1. MgZnSSe (P3m1), at 1.5 GPa: LDA (VWN) electron effective mass 0.17 m_0
2. TbBi2O4I (P4/mmm): DFT (PBE) (remark: 4f moments left out) net spin moment 0.00 μB/atom
3. Mn$_{2}$VO$_{4}$ (I4$_{1}$/amd): r2SCAN+U V/N 11.3 Å³/atom
4. Ba3Dy4O9 (P3): hybrid DFT (HSE06) (remark: 4f levels left out) calculated band gap 4.93 eV
5. NiAs-type SnCu (P63/mmc), -1% uniaxial strain along [0001]: DFT (PBEsol) V/N 18.2 Å³/atom [expt.: unstrained SnCu (P63/mmc): volume = 19.33 Å³/atom (diffraction)]
6. Be$_{2}$AlRh$_{3}$ (P$\bar{3}$m1): DFT (PBEsol) v$_{L}$ (polycrystal) 6.613 km s⁻¹, v$_{t}$ (polycrystal) 3.678 km s⁻¹, θ$_{D}$ from elastic constants 541.8 K
7. matlockite-type barium fluorobromide: DFT (r2SCAN) V/N 25.5 Å³/atom [expt.: volume = 25.20 Å³/atom (diffraction)]
8. La2Ni5C3 (P4/mbm): r2SCAN+rVV10 calculated band gap 0.00 eV
9. CrThO$_{3}$ (Pnma): r2SCAN+U maximum altermagnetic spin splitting 0.03 eV, mean altermagnetic spin-splitting energy ⟨ΔE⟩ 0.006 eV, E(lowest non-altermagnetic order) − E(lowest altermagnetic order) 2.2 meV per magnetic atom
10. Pb3Bi2Sn3S9 (R3m): r2SCAN+rVV10 energy cost of exfoliation per unit area (ΔE$_{exf}$) 17.5 meV Å⁻²
11. ceria (CeO2) (Fm-3m), +1.5% biaxial strain in the (001) plane: hybrid DFT (HSE06) calculated minimum direct band gap 3.511 eV [expt.: unstrained CeO2 (fluorite, Fm-3m): smallest direct gap = 3.37 eV (powder, diffuse reflectance)]
12. TaSnTe$_{4}$ (P2/m): optB86b-vdW D(E) averaged from about 0.2 eV below to about 0.2 eV above E$_{F}$ 0.400 states/eV per atom